Calculated properties

[HSE06 hybrid DFT] Mg2PoSe (I-42d): calculated min. direct gap = 2.33 eV, bandgap calculated with spin–orbit coupling (SOC) = 1.83 eV, calculated E_g^dir (with SOC) = 1.83 eV
[r2SCAN meta-GGA] La₂Ni₉Al (Cmmm): formation enthalpy = -0.32 eV/atom [experiment: LaNi4.5Al0.5 (alloy, P6/mmm): formation enthalpy -191.8 kJ/mol (298.15 K, solution calorimetry in HCl)]
[HISS] rock-salt NbC (Fm-3m), +3.38% shear strain between [110] and [001]: strain energy per atom = 8.954 meV atom⁻¹, shear stress σ_s = 7.239 GPa
[r²SCAN+rVV10] ThHf₄N₆ (Cmcm): crystal density = 12.36 g/cm3, energy relative to competing phases = -13 meV atom⁻¹, cohesive energy (E_coh) = 7.63 eV/atom, total DOS at the Fermi energy = 0.27 per eV per atom